MnSb2O4 in P4_2/mbc by r²SCAN → highest magnetic moment on any atom 4.14 μ_B, volume magnetization μ0M 0.00 T, min(E_non-FM) − EFM -39 meV per magnetic atom [lab value: ordered moment 4.52 μB (for Mn, neutron powder diffraction)]
ThMnCuGe2 in P42/mmc by GGA-PBE → highest magnetic moment on any atom 2.96 μ_B, volume magnetization μ0M 0.40 T, magnitude of the spin polarization at the Fermi level 35 %, min(E_non-FM) − EFM 53 meV per magnetic atom
antifluorite K2OsBr6 by GGA-PBE → highest magnetic moment on any atom 1.21 μ_B, volume magnetization μ0M 0.08 T, magnitude of the spin polarization at the Fermi level 100 %, min(E_non-FM) − EFM 13 meV per magnetic atom
intermetallic MnBe2 in Fd-3m by r²SCAN → highest magnetic moment on any atom 3.08 μ_B, volume magnetization μ0M 0.00 T, magnitude of the spin polarization at the Fermi level 0.0 %, min(E_non-FM) − EFM -206.2 meV per magnetic atom
RuMoCl6 (ruthenium molybdenum chloride) in C2 by r²SCAN+U+rVV10 (remark: the magnetic order is undecided) → highest magnetic moment on any atom 2.12 μ_B, volume magnetization μ0M 0.00 T, min(E_non-FM) − EFM -1 meV per magnetic atom
half-Heusler TiFeSb by r²SCAN → highest magnetic moment on any atom 2.04 μ_B, volume magnetization μ0M 0.21 T, magnitude of the spin polarization at the Fermi level 84 %
tetragonal Pt2MnGa by GGA-PBE → highest magnetic moment on any atom 3.71 μ_B, volume magnetization μ0M 0.81 T, magnitude of the spin polarization at the Fermi level 3 %, min(E_non-FM) − EFM 53 meV per magnetic atom
MnIn2 in P4/mmm by r²SCAN → highest magnetic moment on any atom 3.70 μ_B, volume magnetization μ0M 0.00 T, magnitude of the spin polarization at the Fermi level 0.0 %, min(E_non-FM) − EFM -70.3 meV per magnetic atom
Na3Mn2O5 (sodium manganese oxide) in P-1 by r²SCAN+U → highest magnetic moment on any atom 3.29 μ_B, volume magnetization μ0M 0.00 T, min(E_non-FM) − EFM -14 meV per magnetic atom
rhombohedral FeF3 by GGA-PBE → highest magnetic moment on any atom 3.82 μ_B, volume magnetization μ0M 0.00 T, min(E_non-FM) − EFM -285 meV per magnetic atom [lab value: ordered moment 4.45 μB (rhombohedral, for Fe, neutron diffraction), saturation magnetisation 0.004 T (300 K)]
NiGe(OH)6 in R3 by r²SCAN+U+rVV10 → highest magnetic moment on any atom 1.72 μ_B, volume magnetization μ0M 0.00 T, min(E_non-FM) − EFM -1 meV per magnetic atom
CsRh3S4 in P6/mmm by r²SCAN+rVV10 (remark: the magnetic order is undecided) → highest magnetic moment on any atom 0.40 μ_B, volume magnetization μ0M 0.00 T, magnitude of the spin polarization at the Fermi level 0.0 %, min(E_non-FM) − EFM -1 meV per magnetic atom
Rb2CuMnBr6 (rubidium copper manganese bromide) in Pbam by r²SCAN+rVV10 → highest magnetic moment on any atom 4.32 μ_B, volume magnetization μ0M 0.17 T, magnitude of the spin polarization at the Fermi level 63 %, min(E_non-FM) − EFM 5.3 meV per magnetic atom
Ta3NiSe in P4/nmm by r²SCAN+rVV10 (remark: the magnetic order is undecided) → highest magnetic moment on any atom 0.25 μ_B, volume magnetization μ0M 0.00 T, magnitude of the spin polarization at the Fermi level 0.0 %, min(E_non-FM) − EFM -1 meV per magnetic atom
U2Ni12P7 (uranium nickel phosphide) in P-6 by r²SCAN (remark: the magnetic order is undecided) → highest magnetic moment on any atom 2.07 μ_B, volume magnetization μ0M 0.01 T, magnitude of the spin polarization at the Fermi level 9 %, min(E_non-FM) − EFM -9 meV per magnetic atom
VFeB2 (vanadium iron boride) in Imma by r²SCAN → highest magnetic moment on any atom 1.92 μ_B, volume magnetization μ0M 0.68 T, magnitude of the spin polarization at the Fermi level 6 %, min(E_non-FM) − EFM 8 meV per magnetic atom
BaNiN (barium nickel nitride) in Pnma by r²SCAN → highest magnetic moment on any atom 0.50 μ_B, volume magnetization μ0M 0.00 T, magnitude of the spin polarization at the Fermi level 0.0 %, min(E_non-FM) − EFM -18 meV per magnetic atom
NaScV3O5 in Pmc21 by r²SCAN+U → highest magnetic moment on any atom 2.19 μ_B
CrVF5 (chromium vanadium fluoride) in C2/c by r²SCAN+U → highest magnetic moment on any atom 3.06 μ_B, volume magnetization μ0M 0.00 T, min(E_non-FM) − EFM -1.5 meV per magnetic atom [lab value: saturation moment per atom 0.123 μB]